Sn6V6Y (space group P6/mmm) by PBEsol -> shear modulus G 90 GPa, elastic modulus 221 GPa
Ga2MgTe4 (space group I-4) by r2SCAN+rVV10 and r2SCAN -> largest longitudinal piezoelectric stress constant 0.10 C m⁻², max. longitudinal piezo coefficient d 2.1 pC/N, largest shear piezoelectric strain coefficient 5.2 pC/N, magnitude of dh 0.0 pC/N, highest longitudinal piezoelectric coefficient g 22.9 mV m/N, highest thickness coupling coefficient k_t² 0.2 %
monoclinic Ba2TiO4 (010) grown on cubic HfO2 (111) by r2SCAN+rVV10 -> work of separation per unit area 0.85 J m-2, shortest film–substrate distance 1.98 angstrom, interfacial dipole -1.70 eV
A15 Zr3Au (space group Pm-3n) by PBEsol -> near-Fermi-level density of states (DOS, window half-width ≈ 0.2 eV) 1.033 states/eV per atom
orthorhombic TaBiO4, on the r2SCAN structure by G0W0 and the Bethe-Salpeter equation, for the lowest exciton, which may be dark or indirect -> calculated optical (excitonic) gap 4.29 eV [lab value: TaBiO4 (P-1): band gap 2.77 eV (powder, UV-visible diffuse reflectance)]
V(110) on MgF2(101) (rutile structure) by r2SCAN+rVV10 (remark: this method failed a lab check: a work of adhesion's change between two substrates) -> interface separation energy 1.11 J m-2, Wad (capped at 2γ_metal) 1.11 J m-2, Young's contact angle 128 degrees
Fe2Y2O7 (space group Fd-3m) by r2SCAN -> magnetic polarization J 0.75 T, spin polarisation at the Fermi level 100 %
Cd2OS (space group P3m1), at 1 GPa by LDA -> lowest ω_opt(Γ) (< 0 if imaginary) 34.01 1/cm
GaTaVO6 (space group P42nm) by r2SCAN+U -> TCW -10 K
SnAuSc4N (space group Cmcm) by r2SCAN -> interband ε2 averaged over 800–2500 nm 23
CsCl-type IrGa (space group Pm-3m) by r2SCAN + SOC (remark: The undoped crystal's own electrons and holes change the coefficient by 10 μV/K or more up to 10²¹ per cm³ at 300 K, up to 10²¹ at 600 K and up to 10²¹ at 900 K, and the second set's often at heavier doping and lower temperature too. Those values, of which some even have their sign reversed, hang on the overlap, and on giving electrons and holes the same relaxation time) -> undoped Seebeck coefficient at 300 K in the density-of-states scattering model 14 μV K⁻¹, undoped Seebeck coefficient at 600 K in the density-of-states scattering model 32 μV K⁻¹, undoped Seebeck coefficient at 900 K in the density-of-states scattering model 47 μV K⁻¹
OsRuReB6 (space group Pmn2_1), (102) slab by r2SCAN -> surface energy 2.84 J m-2
Cu2AuLa2 (space group P4/mbm), point defect V_{Au}⁰, 30-atom cell by r2SCAN+SOC -> near-Fermi-level density of states (DOS, window half-width ≈ 0.4 eV) 0.745 states/eV per atom
Ga4AgIr (space group Cmmm) by r2SCAN -> minimum Ga–Ga interatomic distance 2.46 angstrom, shortest Ir–Ga bond length 2.58 angstrom, shortest Ag–Ga bond length 2.78 angstrom
La2OTe2 (space group Ibam), hole-type charge carriers by HSE06 + SOC -> largest ratio of power factor to scattering time at 300 K 2.8 ×10¹⁰ W/(m K² s), largest ratio of power factor to scattering time at 600 K 8.9 ×10¹⁰ W/(m K² s), largest ratio of power factor to scattering time at 900 K 17 ×10¹⁰ W/(m K² s)
Sr2EuPaO6 (space group C2/m) by r2SCAN -> local magnetic moment on Eu 5.94 μ_B
NbP2 (space group C2/m) by r2SCAN -> solar energy absorption of an opaque layer 53 %, daylight transmittance of a 10 nm film 22 %, spectral width of the hyperbolic regime 0.00 eV, interband ε2 averaged over 800–2500 nm 14
LaAgPb (space group P63mc) by r2SCAN -> Re εr at 633 nm wavelength 2.1, imaginary part of the relative permittivity at 633 nm 28
AuBaGe (space group P-6m2), (11-20) slab, 8.9 Å film by LDA (remark: doubtful: it includes the strain energy of another functional's geometry) -> surface energy 0.99 J m-2
CaRuP2O8 (space group C2/m) by r2SCAN -> TCW -56 K
diamond cubic Si (space group Fd-3m), In on Si's site next to Pt on Si's site by HSE06 -> net spin moment at charge +1 0 μ_B, net spin moment at charge 0 1 μ_B, net spin moment at charge -1 0 μ_B
C6H5I2N (space group P2_12_12_1), -1% biaxial strain in the (010) plane by rVV10 (remark: doubtful) -> me* 2.24 m₀
NiCu5Cl12 (space group C2/m) by r2SCAN+U+rVV10 -> volume 20.8 Å3/atom
Pd2PoO4 (space group I4_1/a) by r2SCAN -> volume 12.2 Å3/atom